* Ba2Au2In in P4/mbm: r²SCAN mean atomic volume 31.5 Å^3/atom
* VFeSb in P6<sub>3</sub>/mmc, no. 194, +1.5% axial strain in the [1-100] direction: SevenNet-0 (machine-learned potential) (remark: doubtful: the cells may differ in a second way, such as a distortion that only some of them made, so their differences needn't come from the stated change) mean atomic volume 14.6 Å^3/atom
* ordered Cd<sub>0.75</sub>Mg<sub>0.25</sub>Se in R3m, no. 160: GGA-PBEsol mean atomic volume 27.7 Å^3/atom
* Sc<sub>4</sub>O<sub>4</sub>SeS<sub>2</sub> in Pc, no. 7: r²SCAN mean atomic volume 14.6 Å^3/atom
* CuGaAl<sub>4</sub>Se<sub>8</sub> in P-42m, no. 111: r²SCAN mean atomic volume 23.8 Å^3/atom
* Rb<sub>5</sub>AuI<sub>4</sub> in I4/mmm, no. 139: GGA-PBEsol mean atomic volume 47.2 Å^3/atom
* CsCl-type ScIr: GGA-PBEsol mean atomic volume 16.2 Å^3/atom [expt.: volume = 16.48 Å³/atom (diffraction)]
* PdS<sub>2</sub> (palladium disulfide) in R-3m, no. 166: HSE06+D3 mean atomic volume 18.4 Å^3/atom [expt.: PdS2 (Pbca): volume = 18.99 Å³/atom (diffraction)]
* Nb10SnPb in C2/m, -1.5% uniaxial strain along [100]: BEEF-vdW mean atomic volume 18.8 Å^3/atom
* Sr<sub>3</sub>Bi<sub>2</sub> (tristrontium dibismuthide) in R-3c, no. 167: GGA-PBEsol mean atomic volume 44.8 Å^3/atom
* Y<sub>2</sub>O<sub>2</sub>Se (yttrium oxyselenide) in P-3m1, no. 164: r²SCAN+rVV10 mean atomic volume 17.1 Å^3/atom
* C<sub>11</sub>H<sub>13</sub>ClN<sub>2</sub>O in P-1, no. 2, +1% axial strain in the [100] direction: r²SCAN+D3(BJ) mean atomic volume 9.5 Å^3/atom [expt.: unstrained C11H13ClN2O (P-1): volume = 9.93 Å³/atom (296 K, diffraction)]
* YMoN<sub>3</sub> in C2/c, no. 15: r²SCAN mean atomic volume 14.9 Å^3/atom
* Ir<sub>2</sub>RhTe<sub>8</sub> in P-1, no. 2: GGA-PBEsol mean atomic volume 23.9 Å^3/atom
* Y<sub>3</sub>Ag<sub>2</sub>Ga in P-3m1, no. 164: r²SCAN mean atomic volume 23.6 Å^3/atom
* Y<sub>12</sub>Fe<sub>3</sub>In<sub>2</sub> in I4/mmm, no. 139: r²SCAN mean atomic volume 27.6 Å^3/atom
* TiRh in P4/mmm, no. 123: rev-vdW-DF2 mean atomic volume 14.7 Å^3/atom [expt.: volume = 14.60 Å³/atom (diffraction)]
* ordered Zr<sub>1.5</sub>Ti<sub>0.5</sub>InC in P3m1, no. 156: r²SCAN+SOC mean atomic volume 17.6 Å^3/atom
* BaPtCl<sub>4</sub> in I-4m2, no. 119: r²SCAN+rVV10 mean atomic volume 31.2 Å^3/atom
* SrCuBiSb in P4/nmm, no. 129: r²SCAN+rVV10 mean atomic volume 26.9 Å^3/atom
* Cu<sub>10</sub>Mn<sub>2</sub>Sb<sub>4</sub>S<sub>13</sub> in I-42m, no. 121: r²SCAN mean atomic volume 19.3 Å^3/atom
* La<sub>2</sub>RhAl<sub>4</sub>Ge<sub>2</sub> in I4/mmm, no. 139: r²SCAN mean atomic volume 20.8 Å^3/atom
* YPd<sub>5</sub>Ga<sub>2</sub> in I4/mmm, no. 139: r²SCAN mean atomic volume 15.8 Å^3/atom
* Sc<sub>7</sub>Ir<sub>2</sub>S<sub>2</sub> in Imm2, no. 44: r²SCAN+rVV10 mean atomic volume 19.1 Å^3/atom